First-principles data

Ba7IrAu3 (Cm, no. 8) by DFT-r2SCAN -> V/N 40 A^3/atom
MgPSe3 (R-3, no. 148) by HSE06+D3 -> V/N 24 A^3/atom; vs lab value: volume 23.91 Å³/atom (diffraction)
La2YO2 (I4/mmm, no. 139) by DFT-r2SCAN -> V/N 29 A^3/atom
triple perovskite LiBa3Os2O9 by DFT-r2SCAN -> V/N 14 A^3/atom; vs lab value: volume 13.75 Å³/atom (diffraction)
CaLaAgAu (F-43m, no. 216) by DFT-r2SCAN -> V/N 26 A^3/atom
Sr2Au3Bi (Fmmm, no. 69) by DFT-r2SCAN -> V/N 28 A^3/atom
La5Pd6In11 (Cmmm, no. 65) by DFT-r2SCAN -> V/N 24 A^3/atom
BaSrBiInO6 (F-43m, no. 216) by DFT-r2SCAN -> V/N 15 A^3/atom